First-principles data

With hybrid DFT (HSE06), we obtain for C5H8N2O5 (P-1) a calculated energy gap of 5.9 eV.

Calculations on tetragonal ordered Zr2.5Ti0.5Si2 (P4/m, no. 83) with DFT (r2SCAN) yield a calculated energy gap of 0.0 eV.

Calculations on Ca2AgBiS4 (P2/m) (on the lattice of Ca2AgBiSe4) with DFT (PBEsol) yield a calculated energy gap of 0.9 eV.

Calculations on orthorhombic ZrWCoSi2 (F222, no. 22) with AM05 yield a calculated energy gap of 0.0 eV.

Calculations on rhombohedral AgCNTe (R3m, no. 160) with hybrid DFT (HSE06) yield a calculated energy gap of 2.7 eV.

With HISS, we obtain for rhombohedral ordered Mg0.4Zn0.6S0.2Se0.8 (R3m, no. 160) a calculated energy gap of 3.2 eV.

With rVV10, we obtain for monoclinic C6H12N2Te4Sn (C2/c, no. 15) a calculated energy gap of 1.4 eV.

Calculations on tetragonal KNi2S2 (I4/mmm, no. 139) with hybrid DFT (HSE06) (remark: doubtful: it relaxed to a cell whose proportions differ from the given one's by over 8%) yield a calculated energy gap of 0.0 eV. In experiments on it, the band gap is 0 eV (a metal, no gap).